Simulation summary

Within PET-MAD-S 1.6 (machine-learned potential), Mg4HgTe5 in No. 166 is found to have a volume per atom of 27.0 Å³/atom.
LiPbPO4 in No. 33 was studied in DFT (r2SCAN), where its m_e* along c equals 0.49 m₀ and its electron m* (∥ a) equals 0.74 m₀.
Within DFT (r2SCAN), V4GaC3 in No. 194 is found to have a superconducting transition temperature for μ* = 0.10 of 0.00 K and a superconducting transition temperature for μ* = 0.16 of 0.00 K.
Within DFT (r2SCAN), Y2Sc3Pt2 in No. 12 is found to have a N(E_F) including spin-orbit coupling of 0.96 per eV per atom and a SOC-corrected cohesive energy of 5.20 eV per atom.
Within r²SCAN+U, TiWO4 in No. 10 is found to have a calculated min. direct gap of 0.85 eV and a calculated band gap with SOC of 0.80 eV.
The Mössbauer signal from 119Sn nuclei in ZrRuIrSn in No. 119 was studied in DFT (r2SCAN), where its Sn Mössbauer isomer shift with respect to CaSnO3 or SnO2 equals 1.27 mm/s, its Sn Mössbauer ΔE_Q equals -0.23 mm/s, its tin electric field gradient (V_zz) equals 2.80 ×10²¹ V/m² and its EFG asymmetry parameter η at the Sn site equals 0.00.
Ti2CN in No. 123 was studied in DFT (r2SCAN), where its axial strain ε_a (%) at a volume strain of 1% equals 0.33 and its percentage change in lattice constant c for a volume change of 1% equals 0.34.
Zr in No. 194 was studied in DFT (r2SCAN), where its ΔE_f equals 0.07 eV per atom.
Hf4NbIrBi2 in I4/mcm was studied in r²SCAN+rVV10, where its volume per atom equals 21.0 Å³/atom.
Within DFT (r2SCAN), TaNiRuPt in No. 47 is found to have a modulus of rigidity of 142 GPa, a Young's modulus E of 363 GPa, a Poisson's ratio σ of 0.28, a calculated density of 15.8 g/cm3, a modulus of hydrostatic compression of 273 GPa and a universal elastic anisotropy index of 0.46.
CuPt2ScO6 in P2 was studied in DFT (r2SCAN), where its volume per atom equals 11.2 Å³/atom.
Within r²SCAN+rVV10 shifted to the HSE06 gap, C16H8O8Th in No. 15 is found to have a lowest photon energy with direct absorption coefficient α_dir ≥ 1 μm⁻¹ of 4.07 eV, a calculated onset energy in excess of the band gap E_g of 0.20 eV, a lowest photon energy with direct absorption coefficient α_dir ≥ 10 μm⁻¹ of 4.25 eV, a 589 nm absorption coefficient due to k-conserving transitions of 0.00 per μm and a theoretical maximum power conversion efficiency of a 0.5 μm thick solar cell from direct absorption of 0.0 %.
WOs3 in No. 59 was studied in DFT (r2SCAN), where its near-Fermi-level density of states (DOS, window half-width ≈ 0.2 eV) equals 0.763 states/eV per atom.
Within DFT (r2SCAN), Sm4GaSbS9 in No. 41 is found to have a volume per atom of 23.1 Å³/atom. Measurements on Sm4GaSbS9 (Aea2) find a volume of 22.52 Å³/atom (293 K, diffraction).
TiMo2AlC2 in P63/mmc was studied in DFT (r2SCAN), where its imaginary dielectric function ε_2 (interband only) at 3 eV equals 17 and its imaginary dielectric function ε_2 (interband only) at 5 eV equals 12.
PdGaTeO6 in C2/c was studied in DFT (r2SCAN), where its maximum phonon frequency equals 705 cm-1, its highest zone-center longitudinal optical phonon frequency equals 705 cm-1, its average phonon frequency ⟨ω⟩ equals 392 cm-1, its Debye temp. (from avg. phonon frequency) equals 752 K, its largest gap in the phonon spectrum equals 0 cm-1 and its zero-point energy correction equals 72.9 meV per atom.
Nb4CuGaC2 in No. 187 was studied in DFT (r2SCAN), where its optical absorption per unit volume of a small spherical particle in water between 400 and 700 nm equals 12 μm²/μm³ and its optical absorption per unit volume of a small spherical particle in water between 700 and 1350 nm equals 4.7 μm²/μm³.
Within DFT (r2SCAN), TiWCr in No. 107 is found to have an average Bader volume of Ti of 10.3 Å³, an average Bader volume of W of 19.9 Å³ and an average Bader volume of Cr of 13.3 Å³.
Interstitial Li in rock-salt ScN in Fm-3m was studied in hybrid DFT (HSE06), where its E(+/0) - E_VBM equals 0.92 eV and its E_CBM - E(+/0) equals 0.00 eV.
The Mössbauer signal from 193Ir nuclei in Ca2Ir2Sb in No. 15 was studied in DFT (r2SCAN), where its Ir Mössbauer isomer shift with respect to iridium metal equals 1.08 mm/s.
ScCrTe3 in No. 182 was studied in hybrid DFT (HSE06) (remark: the magnetic order is undecided), where its magnetization M equals 0.00 μB/atom.
Within DFT (r2SCAN), Ba2SrCu6Ga3 in No. 12 is found to have a calculated density of 6.019 g/cm3, an average nearest-neighbor distance of 2.634 Å, a lattice constant a of 7.424 Å, a lattice parameter b of 12.85 Å, a c-axis length of 6.038 Å and a β (conventional cell) of 114.2 degrees.
NaTaTe2 in No. 194 was studied in hybrid DFT (HSE06), where its calculated min. direct gap equals 1.12 eV and its calculated band gap with SOC equals 0.53 eV.
K2Ag3F8 in P4/mmm was studied in DFT (r2SCAN), where its silver 4d density of states at the Fermi energy per eV per silver atom equals 0.61 and its fluorine 2p density of states at the Fermi energy per eV per fluorine atom equals 0.17.
scheelite-type CaSeO4 was studied in DFT (r2SCAN), where its specific heat capacity at constant volume c_V (T = 298 K) equals 0.597 J/g·K.
Within HSEsol, Mg2ZnHgSSe3 in No. 6 (under 4 GPa pressure) is found to have a calculated E_g of 1.92 eV.
Within DFT-PBEsol, Ba2HfSTe2Se in No. 71 (+0.8% (010) biaxial strain) is found to have a volume per atom of 31.9 Å³/atom.
Within HSE06 + SOC, holes in Ca2Ta2O7 in C2/m is found to have a highest power factor normalised by the relaxation time at room temperature of 14 ×10¹⁰ W/(m K² s), a highest power factor normalised by the relaxation time at 600 K of 22 ×10¹⁰ W/(m K² s) and a highest power factor normalised by the relaxation time at 900 K of 24 ×10¹⁰ W/(m K² s).
The (010) face of alpha-Ni2SiO4 (terminated by half a plane of Ni, with O beneath) was studied in r²SCAN+U, where its local magnetic moment of the topmost Ni atoms equals 1.58 μB.
Ca2MgTe2S in No. 71 was studied in DFT (r2SCAN), where its max. Γ phonon freq. (computed cell) equals 268.6 cm-1.
Within DFT (r2SCAN), CoAl2Si in P21/c is found to have a ΔE_f of -0.29 eV per atom.
Nb2SnC MAX phase was studied in DFT (r2SCAN), where its volume per atom equals 15.9 Å³/atom.